r2SCAN meta-GGA gives Sc2Hf5O13 [R3] a density of 8.74 g/cm³ and a cohesive energy of 7.61 eV/atom. r2SCAN+rVV10 gives monoclinic Tl5TaSe6 [No. 12] a states at the Fermi level per eV per atom of its element (Tl 6s) of 0.14, a states at the Fermi level per eV per atom of its element (Tl 6p) of 0.041, a states at the Fermi level per eV per atom of its element (Ta 5d) of 0.38 and a states at the Fermi level per eV per atom of its element (Se 4p) of 0.28. r2SCAN meta-GGA predicts that cubic Ba3Pu4O12 [No. 204] has a distance to the next valence band of its spin of 0.02 eV. DFT-LDA predicts that a 2D sheet of rhombohedral Ge3Te4 [No. 166] (1 monolayer) (remark: doubtful) has a cleavage energy of 0.33 J/m². DFT (PBEsol) gives Sc3CoGaAl2SnGe [Ima2] a volume of 17.4 Å³ per atom. r2SCAN meta-GGA predicts that tetragonal HfTi5Mn4 [No. 123] has a states at the Fermi level of 1.04 per eV per atom. r2SCAN+rVV10 gives triclinic Tl3OsBr7 [No. 1] an electron effective mass of 3.50 electron masses. r2SCAN+rVV10 gives C10H10CdCl2N2 [P21/c] an elastic constant (C11) of 26.0 GPa, an elastic constant (C12) of 8.9 GPa, an elastic constant (C13) of 9.0 GPa, an elastic constant (C22) of 27.0 GPa, an elastic constant (C23) of 13.0 GPa and an elastic constant (C33) of 31.8 GPa. r2SCAN meta-GGA predicts that the (0001) face of rhombohedral Sr3Ag2 [No. 148] (top layer half a plane of Sr, then 3 Sr) has an outer atoms move out from slab middle (Sr) of 0.12 Å. r2SCAN meta-GGA predicts that monoclinic V2Ni5Pt5 [No. 12] has a mean Bader charge (V) of 1.35 e, a mean Bader charge (Ni) of 0.13 e and a mean Bader charge (Pt) of -0.68 e. HSE06 + SOC gives electrons in YAgMo2O8 [C2/m] a Seebeck coefficient at 900 K (doping 1e+18 per cm³) of -786 μV/K, a Seebeck coefficient at 900 K (doping 1e+19 per cm³) of -588 μV/K, a Seebeck coefficient at 900 K (doping 1e+20 per cm³) of -390 μV/K and a Seebeck coefficient at 900 K (doping 1e+21 per cm³) of -195 μV/K. r2SCAN meta-GGA gives BaNi3P3 [Pm-3n] a states at the Fermi level per eV per atom of its element (Ba 5d) of 0.27, a states at the Fermi level per eV per atom of its element (Ni 3d) of 0.76 and a states at the Fermi level per eV per atom of its element (P 3p) of 0.55. r2SCAN meta-GGA gives post-aragonite strontium carbonate a mean Bader charge (Sr) of 1.69 e, a mean Bader charge (C) of 2.33 e and a mean Bader charge (O) of -1.34 e. r2SCAN meta-GGA predicts that monoclinic Ag2PdF8 [No. 14] has a field gradient Vzz (Ag) of 14.8 ×10²¹ V/m² and a field gradient's asymmetry (Ag) of 0.90. r2SCAN meta-GGA gives the (11-23) face of rhombohedral PdAu6 [No. 166] a work function of 5.05 eV. r2SCAN+U predicts that K2Cu3(SeO3)4 [P-1] has a largest spin moment within a sphere of 0.73 μB. HSE06 hybrid DFT predicts that monoclinic calcium tungstate [No. 14] has a calculated band gap of 2.54 eV. r2SCAN meta-GGA predicts that tetragonal Sn8GePb7 [No. 81] ((110) in-plane biaxial strain of -1.6%) has a density of states within about 0.4 eV of the Fermi level of 0.162 states/eV per atom and a mean in-plane stress, positive in tension of -1.059 GPa. r2SCAN meta-GGA predicts that La2Rh2In [Immm] has a field gradient Vzz (La) of 4.80 ×10²¹ V/m², a field gradient's asymmetry (La) of 0.04, a quadrupole coupling size (La) of 23.9 MHz, a highest NQR line (La) of 5.13 MHz, a field gradient Vzz (Rh) of 12.1 ×10²¹ V/m² and a field gradient's asymmetry (Rh) of 0.45. r2SCAN+rVV10 predicts that monoclinic CoV2Te6 [No. 12] has a calculated band gap with spin-orbit coupling of 0.00 eV. HSE06 hybrid DFT gives SrHfS3 [R3c] a calculated band gap of 2.30 eV. r2SCAN+rVV10 gives AgZnGaS3 [Cm] a formation energy of -0.72 eV per atom. r2SCAN + SOC gives rhombohedral lithium tantalate [No. 160] a valence spin splitting of 0.00 meV, a conduction spin splitting of 120 meV and a conduction spin splitting coefficient α of 0.33 eV Å. r2SCAN meta-GGA predicts that tetragonal Co2ZnGa5 [No. 84] has an elastic constant (C11) of 224 GPa, an elastic constant (C12) of 61.4 GPa, an elastic constant (C13) of 78.9 GPa, an elastic constant (C33) of 147 GPa, an elastic constant (C44) of 83.8 GPa and an elastic constant (C66) of 78.4 GPa. r2SCAN meta-GGA gives orthorhombic RhGaGe [No. 46] a permittivity at 633 nm (ε1) of -9.2 and a permittivity at 633 nm (ε2) of 16. r2SCAN meta-GGA gives RbTe2O6 [Fd-3m] a mean Bader basin volume (Rb) of 29.3 Å³, a mean Bader basin volume (Te) of 9.5 Å³ and a mean Bader basin volume (O) of 15.3 Å³. r2SCAN meta-GGA predicts that monoclinic Sb4O5Br2 [No. 14] has a bulk over shear modulus of 1.90, a longitudinal sound speed of 3.26 km/s, a transverse sound speed of 1.81 km/s, a mean sound speed of 2.02 km/s, a Debye temperature of 217 K and a minimum lattice thermal conductivity of 0.50 W/(m K). DFT (PBEsol) predicts that IrSn2 [P42/mnm] has a volume of 24.5 Å³ per atom. Experimentally, IrSn2 (Fm-3m) has a volume of 21.22 Å³/atom (diffraction). r2SCAN+rVV10 predicts that Ti3Tc2Zn [P-3m1] has a mean surface energy of the equilibrium shape of 2.72 J/m², a flatness of the equilibrium shape of 1.043, an elongation of the equilibrium shape of 1, a sphericity of the equilibrium shape of 0.97 and a formation energy of a 5 nm particle of -0.175 eV per atom. Boltzmann equation in r2SCAN predicts that rhombohedral NaInCl3 [No. 146] has a mean width of the phonons, as a share of their frequency, at 300 K by the Boltzmann equation in r2SCAN of 13.51 %. a dielectric-dependent hybrid + SOC gives BaZr0.75Hf0.25O3/Sr0.5Pb0.5HfO3 on BaZr0.75Hf0.25O3(001) (remark: this method failed a lab check: barrier for electrons) an electron barrier from the first layer into the second of 0.073 eV. r2SCAN meta-GGA predicts that hexagonal Sc2Re3Al [No. 194] has a wavelength (dip in reflectance) of 720 nm and a reflectance (dip in reflectance) of 53 %.